MgPdIr2O6 (Cmmm)
functional: r²SCAN
energy of formation: -1.19 eV/atom

F-43m InAs(111)A on P63/mmc MoS2(0001)
functional: r2SCAN+rVV10 with HSE06 band edges
valence offset (film less substrate): 1.02 eV
conduction offset (film less substrate): -0.138 eV

Ga2Te2Se (Cc)
functional: r2SCAN+rVV10
band centre from the valence band top (filled shells, Te 5p): -2.59 eV
electrons per atom (filled shells, Se 4p): 4.5
band centre from the valence band top (filled shells, Se 4p): -2.18 eV

Zr5Ge4 (Pnma)
functional: r²SCAN
mean energy of a set of vacancies: 2.09 eV

C4H16Cl4FeN2 (P21/c), under an applied pressure of 0.5 GPa
functional: HISS
largest spin moment on one atom: 3.595 μB

211 MAX phase V2AlC
functional: HSEsol
energy of formation: -0.65 eV/atom
experimental value: formation enthalpy -188.3 kJ/mol (298 K, from measured equilibrium temperature)

Cd4P2I3 (Pbca), geometry: r2SCAN-rVV10
functional: PBE0
calculated band gap: 3.04 eV

CrHfTiO6 (P42nm)
functional: r2SCAN+U
magnetisation: 0.24 T